1. RbLu2ScO5 (R3m, rhombohedral): hybrid DFT (HSE06) calculated minimum direct band gap 4.44 eV
2. Cu2BrCl (P4/nmm, tetragonal): r2SCAN+rVV10 calculated minimum direct band gap 1.24 eV
3. CrVO4-type thallic phosphate: hybrid DFT (HSE06) calculated minimum direct band gap 2.92 eV
4. Li11Ta3O12F2 (C2/m, monoclinic): hybrid DFT (HSE06) calculated minimum direct band gap 5.25 eV
5. PbLaO2Cl (I4mm, tetragonal): hybrid DFT (HSE06) calculated minimum direct band gap 4.43 eV
6. germanium oxide (GeO2) (Pnnm, orthorhombic): hybrid DFT (HSE06) calculated minimum direct band gap 4.61 eV; vs experiment: GeO2 (rutile, P42/mnm): band gap = 4.68 eV
7. TlPaOBr4 (C2/m): hybrid DFT (HSE06) calculated minimum direct band gap 3.48 eV
8. Zr2Pt2GaSb (Pmn2_1, orthorhombic): hybrid DFT (HSE06) calculated minimum direct band gap 1.32 eV
9. terbium scandate (TbScO3) (R-3, rhombohedral): hybrid DFT (HSE06) (remark: 4f levels left out) calculated minimum direct band gap 6.24 eV; vs experiment: TbScO3 (Pnma): band gap = 5.61 eV (film, ellipsometry)
10. CsKPd2Se4 (C222_1, orthorhombic): hybrid DFT (HSE06) calculated minimum direct band gap 1.67 eV
11. trisodium hexafluoroaluminate (Na3AlF6) (R3, rhombohedral): hybrid DFT (HSE06) calculated minimum direct band gap 9.31 eV
12. TlPdSb2O8 (Immm, orthorhombic): hybrid DFT (HSE06) calculated minimum direct band gap 2.00 eV, density ρ 7.59 g/cm3
13. Pb2CdF6 (P21/c): DFT (PBE) calculated minimum direct band gap 3.62 eV
14. SrCaIBr3 (P2_1, monoclinic): hybrid DFT (HSE06) calculated minimum direct band gap 4.90 eV, calculated energy gap including spin-orbit interaction 4.72 eV
15. YBe3As3 (R-3, rhombohedral): hybrid DFT (HSE06) calculated minimum direct band gap 1.48 eV
16. InGa2Se3 (C2/m, monoclinic): hybrid DFT (HSE06) calculated minimum direct band gap 1.38 eV
17. SrMn2Sb2 (I4_1md, tetragonal): DFT (r2SCAN) calculated minimum direct band gap 0.67 eV
18. Rb2NaMoF6 (Fm-3m): r2SCAN+U calculated minimum direct band gap 4.79 eV
19. Rb2TlInTe4 (I-4, tetragonal): hybrid DFT (HSE06) calculated minimum direct band gap 1.30 eV
20. Li4AgCl5 (I4/m, tetragonal): DFT (r2SCAN) calculated minimum direct band gap 4.58 eV
21. Hg2WO4 (C2/c): hybrid DFT (HSE06) calculated minimum direct band gap 2.87 eV
22. TeSe2 (P-3m1, trigonal): hybrid DFT (HSE06) calculated minimum direct band gap 0.33 eV
23. K2CdTe2 (Immm, orthorhombic): hybrid DFT (HSE06) calculated minimum direct band gap 1.30 eV
24. potassium azide (KN3) (P2/m, monoclinic): hybrid DFT (HSE06) calculated minimum direct band gap 5.02 eV
25. Tl3SbO4 (P6_3, hexagonal): DFT (r2SCAN) calculated minimum direct band gap 2.81 eV
26. TlCuZrSe3 (Cmcm, orthorhombic): hybrid DFT (HSE06) calculated minimum direct band gap 1.09 eV, calculated energy gap including spin-orbit interaction 0.99 eV
27. ThTi2N4 (I-42d): DFT (r2SCAN) calculated minimum direct band gap 1.48 eV
28. NaAgMnI4 (I-4): r2SCAN+rVV10 calculated minimum direct band gap 3.07 eV
29. potassium nonachlorodimolybdate(III) (K3Mo2Cl9) (R3, rhombohedral): DFT (PBE) calculated minimum direct band gap 1.45 eV
30. Hg2UO4 (P2/m, monoclinic): hybrid DFT (HSE06) calculated minimum direct band gap 3.06 eV
31. As2PoTe2 (Pnma, orthorhombic): hybrid DFT (HSE06) calculated minimum direct band gap 0.41 eV
32. MgInBr3 (Pm-3m): hybrid DFT (HSE06) calculated minimum direct band gap 4.07 eV